formula, symmetry, system, theory, remark, result, expt.
rock-salt YAs, -, -, SCAN, -, density of states within about 0.4 eV of the Fermi energy 0.081 states/eV per atom, -
monoclinic Nb3S2O2, No. 6, "point defect P_S (site 3 of 4), x_P = 25%", r²SCAN, -, density of states within about 0.4 eV of the Fermi energy 0.430 states/eV per atom, -
epsilon-HfH2, No. 139, -, GGA-PBE, -, density of states within about 0.4 eV of the Fermi energy 0.185 states/eV per atom, -
hexagonal Hf3As2S3, No. 189, "point defect V_Hf^×, calculated in a cell of 24 atoms", r2SCAN+SOC, "doubtful: the average over energy may be far from the value at the Fermi level itself, and can even change the other way", density of states within about 0.4 eV of the Fermi energy 0.103 states/eV per atom, -
tetragonal CuMnSb, No. 119, -, r²SCAN, -, density of states within about 0.4 eV of the Fermi energy 0.177 states/eV per atom; largest local magnetic moment (spin contribution) 4.195 Bohr magnetons, "CuMnSb (cubic half-Heusler, F-43m): ordered moment = 3.9 μB (for Mn)"
Ta6SnSb, Pm-3, -, vdW-DF-cx, -, density of states within about 0.4 eV of the Fermi energy 0.855 states/eV per atom, -
L10 PdAu, -, -, GGA-PBEsol, doubtful, density of states within about 0.4 eV of the Fermi energy 0.708 states/eV per atom, -
cubic Sr2SbVO6, No. 225, -, PBE+U, doubtful, density of states within about 0.4 eV of the Fermi energy 0.314 states/eV per atom; spin polarisation near the Fermi level 100 %, -